DFT results

Q: What does DFT (r2SCAN) give for Ba₆ZnIn₃ (space group P2₁/m, no. 11)?
A: The volume is 40.2 Å³/atom.

Q: What does r²SCAN+rVV10 give for Ba₃As₂S₈ (space group P-3m1, no. 164)?
A: The volume is 26.4 Å³/atom.

Task: estimate the vdW-DF3-opt2 result for LaYSeS (space group R3m, no. 160).
Answer: volume 24.2 Å³/atom

Task: estimate the MS-B86bl result for Zn₂Ge (space group Fm-3m, no. 225).
Answer: volume 17.9 Å³/atom

Task: estimate the DFT (r2SCAN) result for Ca₃Cu₂Al₂ (space group Pbcm, no. 57).
Answer: volume 22.9 Å³/atom

Task: estimate the r²SCAN+U result for BaSr₄Fe₅O₁₅ (space group P4/mmm, no. 123).
Answer: volume 11.6 Å³/atom

Task: estimate the r²SCAN+rVV10 result for NaAuScTe₃ (space group Cmcm, no. 63).
Answer: volume 27.2 Å³/atom

Task: estimate the HSE06+D3 result for Ca₂ClFAt₂ (space group P-4m2, no. 115).
Answer: volume 29.6 Å³/atom

Q: What does r²SCAN+D3(BJ) give for Sc₂Sb₂Se₃Te₃ (space group Pm, no. 6) (under 4 GPa)?
A: The volume is 25.7 Å³/atom.

Task: estimate the DFT (r2SCAN) result for ThFeH6 (space group R-3m).
Answer: volume 7.8 Å³/atom

Task: estimate the DFT (r2SCAN) result for Sr₄CdAg₃In₄ (space group Pm, no. 6).
Answer: volume 28.0 Å³/atom

Q: What does HSE06+D3 give for Hf₂ZrSe₆ (space group R-3, no. 148)?
A: The volume is 25.7 Å³/atom.

Task: estimate the DFT (r2SCAN) result for LiMn₂Te₃ (space group Imm2, no. 44).
Answer: volume 31.0 Å³/atom

As measured, NbSi2 (P6222) has a volume of 14.60 Å³/atom (diffraction).
Task: estimate the DFT (r2SCAN) result for C40 NbSi₂.
Answer: volume 14.6 Å³/atom

Task: estimate the r²SCAN+rVV10 result for BiIrS₃ (space group Pnma, no. 62).
Answer: volume 20.0 Å³/atom

Q: What does r²SCAN+rVV10 give for LiTeOF5 (space group P1)?
A: The volume is 12.2 Å³/atom.